Crystal  Symmetry  Case  lab value  Functional  Remark  Result
SiAs2Se5  P-1  -  -  r2SCAN+rVV10  -  volume 28.7 A^3/atom
Co2Ti2La  #139  -  -  r2SCAN meta-GGA  metallic, and in good metals electrons carry most of the heat  B/G 5.09; v_l 4.58 km/s; transverse speed of sound 1.81 km/s; average sound speed v_avg 2.05 km/s; Debye temperature (Θ_D) 234 K; amorphous limit of the lattice thermal conductivity 0.67 W/m-K
Cs2RbInP2  Ibam  Ba on Rb's site, in the growth that favours it most  -  r2SCAN+rVV10 with HSE06 band edges  -  E_form at the VBM (q = +1) -0.45 eV; E_form at the VBM (q = 0) 1.09 eV
CoFrO2  #63  -  -  r2SCAN+U  -  electron effective mass 1.90 m_e
anglesite (PbSO4)  Pnma  -  formation enthalpy -219.5 kcal/mol (single crystal, 298 K)  r2SCAN meta-GGA  -  E_f -1.56 eV per atom
LaSc3Se4O4  C2  -  -  MACE-MPA-0 (machine-learned potential)  -  elastic-constant Debye temperature T_D 348.0 K
Zn2Ca3As4  #12  -  -  r2SCAN meta-GGA  -  rigidity modulus 34.6 GPa; elastic modulus (E) 86.3 GPa; Poisson's ratio ν 0.25; ρ 4.57 g/cm3; bulk modulus 56.6 GPa; A^U 0.35
double perovskite PtCoLa2O6  -  at a temperature of 300 K  -  r2SCAN+U  -  frequency below which phonons contribute 50% of κ_L in 100 nm grains 62 cm-1; frequency below which phonons contribute 90% of κ_L in 100 nm grains 187 cm-1
Ac3CuMn2O9  P-3m1  -  -  HSE06 hybrid DFT  -  computed band gap in one spin channel 4.24 eV
Ta2Li8O9  #2  fluorine on the oxygen site, Wyckoff position 2i (0.02, 0.35, 0.86), at the chemical potential limit that most favours the defect  -  r2SCAN with HSE06 band edges  further charges may be stable  defect formation energy at mid-gap -0.70 eV
Ge3O4  #55  -  -  r2SCAN meta-GGA  -  one-dimensional rms displacement of Ge atoms at 0 K 0.039 Å; one-dimensional rms displacement of O atoms at 0 K 0.055 Å
bismuth octaborate  #2  -  -  r2SCAN meta-GGA  -  Frohlich coupling strength for holes 5.92; averaged LO-phonon energy E_LO 61 meV
In3La  #221  -  formation enthalpy -49.94 kcal/mol (AuCu3 type, 298 K, DTA)  vdW-DF3-opt2  -  E_f -0.51 eV per atom
BiAgCl4  #15  -  -  r2SCAN shifted to the HSE06 gap+SOC  -  long-wavelength limit of the optical refractive index n_∞ 2.09; high-frequency relative permittivity 4.37; real part of the complex refractive index at 589 nm 2.21; Δn (long-wavelength limit) 0.093; birefringence value (Δn) at λ = 589 nm 0.142; Abbe number 11
WMn2CuO6  #1  -  -  r2SCAN+U+rVV10  -  E_f -1.84 eV per atom
AlRu3Ge2  #123  -  -  r2SCAN meta-GGA  -  Ru 4d partial density of states at the Fermi level per eV per Ru atom 0.35; Al 3p partial density of states at the Fermi level per eV per Al atom 0.10; Ge 4s partial density of states at the Fermi level per eV per Ge atom 0.038; Ge 4p partial density of states at the Fermi level per eV per Ge atom 0.090
wolframite-type gallium tantalate  -  strontium on the tantalum site, 1 out of 4  -  GGA-PBEsol  -  ΔE_sub 6.74 eV
vanadium(III) bromide  #12  at the lattice parameters of VCl3  -  PBEsol+DMFT  -  maximum long-time d-shell magnetic moment in the paramagnetic phase 2.019 μ_B; maximum equal-time d-shell moment 2.345 μ_B
Ca3As2F  C2/c  -  -  r2SCAN+SOC  -  SOC-induced valence-band spin splitting 0.00 meV; valence-band spin-splitting coefficient α 0.00 eV Å; spin splitting Δ_CB 0.00 meV; linear spin-splitting coefficient of the conduction band 0.00 eV Å
Fr2PtSb  Amm2  -  -  r2SCAN+rVV10  -  magnetization M 0.00 μB/atom
ordered Hf0.75Ti0.25O2  #2  oxygen vacancy, Wyckoff position 2i (0.43, 0.66, 0.92), at the chemical potential limit that most favours the defect  -  r2SCAN with HSE06 band edges  further charges may be stable  E_form at the VBM (q = +2) -4.97 eV; E_form at the VBM (q = +1) -1.27 eV; E_form at the VBM (q = 0) 2.70 eV
half-Heusler NiMgSb  -  cadmium on the magnesium site, dopant: Cd, 6.25%  -  r2SCAN meta-GGA  -  electronic DOS in a window of about ±0.4 eV centered on the Fermi energy 0.472 states/eV per atom
HfY2MgO6  #148  -  -  HSE06 hybrid DFT  -  computed direct band gap 6.254 eV; orientationally averaged effective hole mass (harmonic average) 1.361 m_e
C13H15CdI2N5  P-1  -  -  r2SCAN+rVV10  -  nearest-neighbour bond length d(C–H) 1.08 Å; shortest N–N distance 1.30 Å; nearest-neighbour bond length d(C–N) 1.33 Å; shortest C–C distance 1.36 Å; nearest-neighbour bond length d(Cd–N) 2.25 Å; nearest-neighbour bond length d(Cd–I) 2.73 Å
MgNiIrSn  I-4m2  -  -  r2SCAN meta-GGA  -  nearest-neighbour bond length d(Mg–Ir) 2.72 Å; nearest-neighbour bond length d(Mg–Ni) 2.72 Å; nearest-neighbour bond length d(Ni–Sn) 2.72 Å
NiLaO3  #221  -  NiLaO3 (R-3c): bulk modulus 188 GPa (powder, room-temperature measurement); NiLaO3 (perovskite, R-3c): density 7.212 g/cm³ (from unit-cell volume)  r2SCAN+U  -  rigidity modulus 112 GPa; elastic modulus (E) 282 GPa; Poisson's ratio ν 0.26; ρ 7.26 g/cm3; bulk modulus 192 GPa; A^U 0.10
MnMgO2  #59  -  -  r2SCAN+U  -  distance to the convex hull 19 meV/atom; ρ 4.55 g/cm3
TiNaCsO3  #63  -  -  r2SCAN meta-GGA  -  electron effective mass 2.10 m_e
Sn2HfBa3O9  #164  electron carriers  -  r2SCAN+SOC  -  900 K Seebeck coefficient when doped to 1e+18 carriers per cubic centimeter -492 μV K⁻¹; 900 K Seebeck coefficient when doped to 1e+19 carriers per cubic centimeter -297 μV K⁻¹; 900 K Seebeck coefficient when doped to 1e+20 carriers per cubic centimeter -124 μV K⁻¹
PdPtTe2Se2  #7  bromine on the tellurium site (next to 1 Pd, 2 Pt and 1 Se), 1 out of 8  -  r2SCAN meta-GGA  doubtful: it includes the strain energy of another functional's geometry  ΔE_sub 0.22 eV
CdCs2O2  #12  -  -  r2SCAN+rVV10 shifted to the HSE06 gap  -  long-wavelength limit of the optical refractive index n_∞ 1.87; high-frequency relative permittivity 3.50; real part of the complex refractive index at 589 nm 1.94; Δn (long-wavelength limit) 0.224; birefringence value (Δn) at λ = 589 nm 0.274; Abbe number 16
PaMnCo2O6  #1  -  -  HSE06 hybrid DFT  -  magnitude of the largest Mn magnetic moment within atomic spheres 3.36 μ_B; magnitude of the largest Co magnetic moment within atomic spheres 2.57 μ_B